Simulation summary

| Formula | Symmetry | Case | lab value | Method | Average volume per atom [A^3/atom] |
|---|---|---|---|---|---|
| Hf4ZrS9Te | P3m1 | - | - | r2SCAN+D3(BJ) | 23.2 |
| Ca4Mn3RuSi4 | P-4m2, #115 | - | - | DFT-r2SCAN | 20.2 |
| SmMgIn | P-62m | - | volume = 26.23 Å³/atom (diffraction) | DFT-r2SCAN | 26.4 |
| Be3ZnSTe3 | R3m, #160 | - | - | DFT-r2SCAN | 21.8 |
| LuSbO4 | I41/amd | - | - | N12 | 14.0 |
| In3S4 | P-43m, #215 | - | In3S4 (Fd-3m): volume = 22.02 Å³/atom (diffraction) | r2SCAN+rVV10 | 27.1 |
| FeCoNi2Pt4 | I4/mmm, #139 | - | - | DFT-r2SCAN | 13.4 |
| Rh2CuSb | I4/mmm | - | - | DFT-r2SCAN | 14.6 |
| In2AlSe4 | I-4 | - | - | DFT-r2SCAN | 29.3 |
| Re2Ru3Ir7 | Amm2 | - | - | DFT-r2SCAN | 14.1 |
| ScPo | R-3m, #166 | - | ScPo (P63/mmc): volume = 26.50 Å³/atom (diffraction) | DFT-r2SCAN | 28.0 |
| Si2GeC | P-4m2, #115 | - | - | DFT-PBEsol | 14.9 |
| Hf2CuAl | Pmmm | - | - | BEEF-vdW | 18.0 |
| MnRh5Ga4 | P4/mmm, #123 | - | - | DFT-r2SCAN | 13.6 |
| Si4GeSn3 | P2 | +2.4% uniaxial strain along [001] | - | AM05 | 25.8 |
| Cd4SSe3 | I-42m, #121 | - | - | PET-OMat-S (machine-learned potential) | 28.9 |
| HfVCr4 | F-43m, #216 | - | - | DFT-r2SCAN | 13.5 |
| CrAs2 | C2/m, #12 | - | - | DFT-HSE06 | 14.6 |
| MgZnO2 | P-4m2, #115 | +2% [001] uniaxial strain | - | DFT-r2SCAN | 11.8 |
| NiAuAgIn2 | P3m1, #156 | -3% [11-20] uniaxial strain | - | DFT-PBEsol | 18.5 |
| Ni8Sb2P | C2/m, #12 | - | - | PET-OMat-S (machine-learned potential) | 12.8 |
| CoAl3 | P63/mmc, #194 | +1.5% [0001] uniaxial strain | - | PET-OMat-S (machine-learned potential) | 14.3 |
| Cd2GeSiBi4 | I-4 | at 3 GPa | - | DFT-PBEsol | 31.5 |
| LiBe2AlTe4 | I-42m | - | - | r2SCAN+rVV10 | 25.6 |